Computed values

Crystal; Space group; System; measured; Method; Bulk modulus [GPa]
PbHfS3; Pnma; -; -; r2SCAN; 32
YInSe3; R3m; -; -; r²SCAN+rVV10; 36
Ca3Si9B36C; R3m; -; -; r2SCAN; 168
Ni3MgLa2Ge4; P-4m2; -; -; r2SCAN; 102
Na2HgSiS3Te; Cm; -; -; PBEsol; 31
Ta3Rh2Ir; P4/mmm; -; -; r2SCAN; 269
HfTi3C2S2; P3m1; -; -; r2SCAN; 184
Zn4Mg2Sr; I4/mmm; -; -; r2SCAN; 50
Gd3Si2O6Cl5; C2/m; -; -; r2SCAN; 54
RhGeTe; P21/c; -; -; r2SCAN; 117
Sc2Pd2Al3; C2/m; -; -; r2SCAN; 114
Al2NbTi3N2; P3m1; -; -; PET-MAD-S 1.6 (machine-learned potential); 148
Rh3MnZr4; Im-3m; -; -; r2SCAN; 174
GaFe10B3; Fm-3m; -; -; r2SCAN; 186
C3H4N4; P-1; -; -; r²SCAN+rVV10; 18
Zr2VIn3; R-3m; -; -; PBEsol; 112
SnSrSe2; Pmc2_1; -; -; r²SCAN+rVV10; 39
Ge2TeSe; R3m; -; Ge2TeSe (alloy, R3m): bulk modulus 43 GPa (synchrotron powder XRD in a diamond anvil cell); r²SCAN+rVV10; 39
KPdPS4; P42/mnm; -; -; r²SCAN+rVV10; 20
Mo5Nb2Ti; I4/mmm; -; -; r2SCAN; 228
calcium pyroborate (Ca2B2O5); P2_1/c; -; -; r2SCAN; 92
Pt2CoAl4; P4/mmm; -; -; PBEsol; 163
Mo4V5Nb; P4/mmm; -; -; r2SCAN; 220
Ce(SO4)2·4H2O; Fddd; -; -; r²SCAN+rVV10; 56
NiRu3Mo2; P-6m2; -; -; PBEsol; 285
L21 GaCo2V; -; -; -; PET-OMat-S (machine-learned potential); 198
W2Co2TiHf; Imm2; -; -; PBEsol; 222
SrTiSiO5; C2/c; -; -; r2SCAN; 140
SnAgLi2; Fm-3m; -; -; r2SCAN; 46
Ag3Cu3Ti2; P2_1/m; 2 + 2 superlattice; -; PET-MAD-S 1.6 (machine-learned potential); 119
ZnFeMn4N2; P-6m2; -; -; r2SCAN; 107
Sc8CP3S4; R-3m; -; -; r2SCAN; 108